At the r2SCAN meta-GGA level, L10 FePd (space group P4/mmm) shows a highest magnetic moment on any atom of 3.26 μ_B, a magnetic polarization J of 1.49 T, a spin polarization ratio at the Fermi energy (absolute value) of 59 % and an E(lowest non-FM order) − E(FM) of 88 meV per magnetic atom. When it is measured, the ordered moment is 3.01 μB (for Fe, extrapolated from room temperature to 0 K, by neutron diffraction). When FePd (L1_0, P4/mmm) is measured, the saturation magnetisation is 1.382 T (298 K).
According to r2SCAN meta-GGA, GaIn2 (space group Fm-3m) has a calculated Eg of 0.00 eV.
At the VASP (PBEsol with hybrid band edges) level, SiC (polytype 4H, dopant Be, dopant concentration 10^18/cm³, growth temp. 1700 °C, anion share 0.8) shows a log10 of the compensating charge concentration in cm⁻³ of 16.69, a log10 concentration at the solubility limit (at./cm³) of 17.70 and a chemical-potential supersaturation of 0.0608 eV.
At the DFT-LDA level, the (110) zinc-blende ZnS surface (space group F-43m) (3.8 Å thick film) shows an E_vac − E_CBM of 3.26 eV. As measured, it has a surface electron affinity of 3.8 eV ((110) face, photoemission ionisation energy minus band gap).
At the HSE06 hybrid DFT level, Rb2PdPt2Te4 (space group Fmmm) shows a calculated lowest direct bandgap of 1.05 eV.
According to DFT (PBEsol), UIrGa5 (space group P4/mmm) has a magnetization M of 0.00 μB/atom.
At the r2SCAN+D4 level, gamma-GeSe (space group P63mc) shows a V/N of 23.9 Å³/atom. Experiment gives GeSe (Pnma) a volume of 22.57 Å³/atom (diffraction).
According to r2SCAN meta-GGA, Zr2InC MAX phase has a ρ of 6.98 g/cm³, a cohesive energy of the solid of 6.18 eV per atom and an electronic density of states at the Fermi level N(EF) of 0.26 per eV per atom. As measured, Zr2InC (P63/mmc) has a density of 7.1 g/cm³ (theoretical density from lattice parameters).
According to PBEsol+DMFT at 600 K, paramagnetic, K2CoFeO4 (space group I-4) (double counting: following, kelvin: 600) has an Eg (DMFT, paramagnetic) of 2.8 eV, a largest long-lived local moment along one axis in paramagnetic DMFT of 4.6 μ_B and a maximum DMFT instantaneous local moment √⟨m_z²⟩ of 4.62 μ_B.
At the r2SCAN+rVV10 level, K4CuInTe4 (space group I222) shows a formation enthalpy of -0.92 eV per atom.
At the r2SCANh level, TiAuGa (space group F-43m) shows a V/N of 18.3 Å³/atom.
At the r2SCAN+rVV10 level, Si2H4O(OH)Cl (space group P21) shows a magnetization M of 0.00 μB/atom.
According to r2SCAN meta-GGA, MnNiCuSb (space group F-43m) has a ρ of 8.59 g/cm³, an E_hull (compound itself excluded from the hull) of 244 meV per atom, a cohesive energy of the solid of 3.62 eV per atom and an electronic density of states at the Fermi level N(EF) of 0.28 per eV per atom.
According to r2SCAN+rVV10, LiSb (space group P4/mmm) has a magnetization M of 0.00 μB/atom.
According to DFT (PBEsol), WMoN (space group I-4m2) (cell parameters taken from WMoC) has an average nearest-neighbour interatomic distance of 2.093 Å and an average of the 6 shortest interatomic distances from the N site of 2.122 Å.
According to r2SCAN+rVV10, K2PuCl6 (space group C2/m) has a ρ of 3.38 g/cm³, an E_hull (compound itself excluded from the hull) of 9 meV per atom and a cohesive energy of the solid of 3.75 eV per atom.